{"compound": "RbKCl", "space_group": "P4/nmm", "method": "r2SCAN+rVV10", "volume [Å³/atom]": 47.0}
{"compound": "orthorhombic Sc₂Ir", "space_group": "Pnma, orthorhombic", "method": "r2SCAN meta-GGA", "volume [Å³/atom]": 19.9}
{"compound": "cubic BeF₂", "space_group": "I4₁32, cubic", "experiment": "BeF2 (P6222): volume 12.43 Å³/atom (diffraction)", "method": "r2SCAN meta-GGA", "volume [Å³/atom]": 23.4}
{"compound": "tetragonal NaHo₃Ni₄B₁₆", "space_group": "I-4m2, tetragonal", "method": "DFT (PBEsol)", "volume [Å³/atom]": 9.8}
{"compound": "tetragonal Rb₃Tl₂Cl₅", "space_group": "P4/mmm, tetragonal", "method": "r2SCAN+rVV10", "volume [Å³/atom]": 28.5}
{"compound": "monoclinic BiTaS₄", "space_group": "Cm, monoclinic", "method": "PBE+D3(BJ)", "volume [Å³/atom]": 22.3}
{"compound": "triclinic Li₅Mn₄O₁₀", "space_group": "P1, triclinic", "method": "r2SCAN+U", "volume [Å³/atom]": 8.9}
{"compound": "tetragonal RbO₂", "space_group": "I4/mmm, tetragonal", "experiment": "volume 21.23 Å³/atom (diffraction)", "method": "DFT-LDA", "volume [Å³/atom]": 17.2}
{"compound": "β-Mg₂Si", "experiment": "volume 21.34 Å³/atom (diffraction)", "method": "DFT (PBEsol)", "volume [Å³/atom]": 21.0}
{"compound": "hexagonal Be", "space_group": "P6₃/mmc, hexagonal", "system": "at 1.5 GPa", "experiment": "Be (P63/mmc) at ambient pressure: volume 8.11 Å³/atom (diffraction)", "method": "DFT (PBEsol)", "volume [Å³/atom]": 7.8}
{"compound": "cubic SmNi₄Sn", "space_group": "F-43m, cubic", "method": "r2SCAN meta-GGA", "volume [Å³/atom]": 14.6}
{"compound": "hexagonal LaMgIn", "space_group": "P-62m, hexagonal", "method": "r2SCAN meta-GGA", "volume [Å³/atom]": 28.7}